formula, symmetry, case, functional, remark, result, observed
tetragonal CaPd3B, P4mm, -, DFT (PBEsol), -, density of states within about 0.2 eV of the Fermi energy 0.377 states/eV per atom, -
MgTa4Rh5, P4/mmm, -, r2SCAN+SOC, -, density of states within about 0.2 eV of the Fermi energy 0.762 states/eV per atom, -
rhombohedral Y2PTe (11-20), R-3m, 4.1 Å film, r2SCAN+SOC, doubtful, density of states within about 0.2 eV of the Fermi energy 0.831 states/eV per atom, -
hexagonal LaNiIn (10-10), P-62m, 19.2 Å film, GAM, -, density of states within about 0.2 eV of the Fermi energy 0.912 states/eV per atom, -
hexagonal HfCuGe, P-6m2, on the lattice of HfCuSn, r2SCAN+rVV10+SOC, -, density of states within about 0.2 eV of the Fermi energy 0.410 states/eV per atom, -
Y4PtGa3, Imm2, -, BLYP, -, density of states within about 0.2 eV of the Fermi energy 0.748 states/eV per atom, -
hexagonal Fe3Sn, P6_3/mmc, spins 120° order, SOGGA, -, density of states within about 0.2 eV of the Fermi energy 1.603 states/eV per atom; largest local spin magnetic moment μ_spin 1.834 Bohr magnetons; relative energy ΔE (FM start = 0) 245.2 meV per Fe atom, "Fe3Sn (P63/mmc): ordered moment 2.2 μB (for Fe, saturation magnetisation)"
rhombohedral LuHfN2, R-3m, on the lattice of YHfN2, r2SCAN meta-GGA, -, density of states within about 0.2 eV of the Fermi energy 0.218 states/eV per atom; mean Fermi velocity ⟨v_F⟩ 8.995 10⁵ m/s, -
hexagonal Hg2WMoN4, P-6m2, -, HSE06 hybrid DFT, -, density of states within about 0.2 eV of the Fermi energy 0.265 states/eV per atom, -
cubic CrCo2Al, Fm-3m, -1% biaxial strain in the (001) plane, optB88-vdW, -, density of states within about 0.2 eV of the Fermi energy 1.025 states/eV per atom; mean Fermi velocity ⟨v_F⟩ 1.190 10⁵ m/s; spin polarisation near the Fermi level 99.35 %; largest local spin magnetic moment μ_spin 1.531 Bohr magnetons; strain energy 1.624 meV per atom; avg. in-plane stress (+ = tension) -2.107 GPa, -
tetragonal Zr2Si2TeSe, P4mm, -1% biaxial strain in the (110) plane, r2SCAN meta-GGA, -, density of states within about 0.2 eV of the Fermi energy 0.123 states/eV per atom; strain energy 2.059 meV per atom; avg. in-plane stress (+ = tension) -1.654 GPa, -
BaMgGa2Al, I-4m2, -, optPBE-vdW, -, density of states within about 0.2 eV of the Fermi energy 0.374 states/eV per atom, -